With r2SCAN+U, we obtain for Ba₄Ti₂O₅Cl₄ [P4/mmm, tetragonal] a density of 4.85 g/cm³ and an energy above competing phases of 69 meV/atom. Calculations on MnCoPdAl [F-43m, cubic] with r2SCAN meta-GGA yield a largest atomic moment of 3.63 μB, a magnetisation of 1.12 T, a size of the spin polarisation at Fermi level of 59 % and a lead of parallel spins over the best other order of 161.4 meV per magnetic atom. Calculations on NiMn₁₂Cl₂₀F₆ [P-3, trigonal] with r2SCAN+U+rVV10 yield a density of 3.11 g/cm³ and an energy above competing phases of 44 meV/atom. With r2SCAN+rVV10, we obtain for Ba₂CuSi₂P [P3m1, trigonal] a density of 4.90 g/cm³, an energy above competing phases of 57 meV/atom, a cohesive energy of 4.30 eV/atom and a states at Fermi level of 0.30 per eV per atom. Calculations on 2H-tin disulfide (-1% biaxial strain parallel to (0001)) with GW (G0W0 from PBE) yield a calculated smallest direct gap of 2.585 eV. Experiment gives unstrained SnS2 (CdI2 type (C6), P-3m1) a smallest direct gap of 2.88 eV (direct transition, optical absorption). With MACE-MPA-0+D3(BJ) (machine-learned potential), we obtain for ZnCSe₃ [R-3c, rhombohedral] a volume of 20.4 Å³ per atom. With DFT (PBEsol), we obtain for SrAl₂Ge₂ [P-3m1, trigonal] (remark: doubtful) a Drude plasma energy (mean over directions) of 1.748 eV, a Drude plasma energy (in the basal plane) of 1.999 eV, a Drude plasma energy (along c) of 1.080 eV and a resistivity times mean free path, ρλ (along c) of 173.3 10⁻¹⁶ Ω m². With r2SCAN meta-GGA, we obtain for YRhSe₃ [Cmcm, orthorhombic] a density of 6.91 g/cm³, an energy above competing phases of 53 meV/atom, a cohesive energy of 4.73 eV/atom and a states at Fermi level of 0.01 per eV per atom. Calculations on Li₄Mg₂GaAl [P-4m2, tetragonal] with DFT (PBE) yield an energy of formation of -0.18 eV per atom. Calculations on Na₂Au [I4/mcm, tetragonal] with r2SCAN meta-GGA yield a volume of 24.9 Å³ per atom. In experiments on it, the volume is 25.31 Å³/atom (diffraction). Calculations on La₂Nb₂N₅Cl [Imm2, orthorhombic] with r2SCANh yield a volume of 15.0 Å³ per atom. Calculations on bcc barium (+1.2% [111] uniaxial strain) with DFT (PBEsol) yield a volume of 58.8 Å³ per atom. As measured, unstrained Ba (Im-3m) has a volume of 63.44 Å³/atom (300 K, diffraction). With r2SCAN meta-GGA, we obtain for HfPt₅P [P4/mmm, tetragonal] a density of 17.79 g/cm³, an energy above competing phases of 2 meV/atom, a cohesive energy of 6.31 eV/atom and a states at Fermi level of 0.35 per eV per atom. Calculations on Hg₂AuSbF₆ [P312, trigonal] with r2SCAN+rVV10 yield a volume of 15.4 Å³ per atom. With r2SCAN meta-GGA, we obtain for GdIrAgH₆ [F-43m, cubic] a density of 8.82 g/cm³, a cohesive energy of 3.44 eV/atom and a states at Fermi level of 0.30 per eV per atom. With a calculation of effective masses (r2SCAN on HSE06's structure, without spin-orbit coupling), we obtain for B2 strontium oxide a mean hole mass of 0.97 mₑ, a density-of-states mass of the electrons of 1.12 mₑ, an electron mass in the lightest direction of 0.59 mₑ, an electron mass in the heaviest direction of 0.59 mₑ, an electrons' distance to the next band at their edge of 0.00 eV and a density-of-states mass of the holes of 3.07 mₑ. In the lab, SrO (Fm-3m) shows an electron mass of 0.77 m_e (polaron, Hall mobility). Calculations on TiMoSi [I4₁md, tetragonal] with r2SCAN meta-GGA (remark: doubtful) yield a density of states within about 0.2 eV of the Fermi level of 0.578 states/eV per atom. Calculations on BaTaO3 [Pm-3m] with r2SCAN meta-GGA yield a least plasma energy over polarisations of 4.84 eV, a share of sunlight that a flat surface absorbs of 39 % and a transmittance of daylight through a film 200 nm thick of 4 %. Calculations on MgGeO₂ [R-3m, rhombohedral] with SCAN yield a hole mass (harmonic mean over directions) of 0.534 m_e. Calculations on BN₉ [R3, rhombohedral] with r2SCAN+D4 (remark: without LO-TO splitting) yield a top optical phonon of 2255 cm⁻¹. Calculations on CuBe₃ [P6₃/mmc, hexagonal] with anisotropic Eliashberg theory in r2SCAN yield a superconducting temperature by anisotropic Eliashberg theory in r2SCAN of 1.3 K. Calculations on Tl4TeO5 [P-1] with r2SCAN+rVV10 yield a net moment of 0.00 μB per atom. With r2SCAN meta-GGA, we obtain for Al2O3: α-Al2O3 with 1 Mg and 2 H added, and 1 Al removed, in charge state +1, structure 8a6fd6 an energy from the start of -0.53 eV. With r2SCAN meta-GGA, we obtain for CaZr₂N₃ [P-3m1, trigonal] a density of 5.72 g/cm³, an energy above competing phases of -12 meV/atom and a states at Fermi level of 0.19 per eV per atom. With Quantum ESPRESSO (PBE, equivalent core), we obtain for NC–Si–NH–Si(O)(O)–F dimers at −1% strain a O 1s shift of -0.36 eV and a Si 2p shift of the right atom of 3.90 eV. With r2SCAN meta-GGA, we obtain for NaScGe₂O₆ pyroxene an energy of formation of -2.43 eV per atom. With r2SCAN meta-GGA, we obtain for Hf₃Co₄CuB₂ [P4/mbm, tetragonal] a calculated band gap of 0.00 eV. Calculations on ZnGaAl₂Sb₄ [I-42m, tetragonal] with r2SCAN meta-GGA yield a net moment of 0.00 μB per atom. Calculations on PdAsSe [P213] with DFT (PBEsol) yield a volume of 18.7 Å³ per atom. Measurements on PdAsSe (P213) find a volume of 18.87 Å³/atom (diffraction). With DFT (PBEsol), we obtain for zincite (zinc oxide) (8 GPa) a volume of 11.2 Å³ per atom. When ZnO (P63mc) at ambient pressure is measured, the volume is 11.90 Å³/atom (293 K, diffraction). Calculations on L12 TiPd₃ [Pm-3m, cubic] with SevenNet-0 (machine-learned potential) yield an energy of formation of -0.65 eV per atom. Experiment gives TiPd3 (P63/mmc) a formation enthalpy of -260 kJ/mol (powder, direct synthesis calorimetry). With DFT (PBE), we obtain for SrSnS₃ [Pnma, orthorhombic] a net moment of 0.00 μB per atom.